PBEsol run on ZrGe4SiN8 (R3m) finished: CBM effective mass = 0.23 m₀
PBE run on CsCl-type MgPd finished: average volume per atom = 16.1 Å^3/atom [observed: volume 15.19 Å³/atom (diffraction)]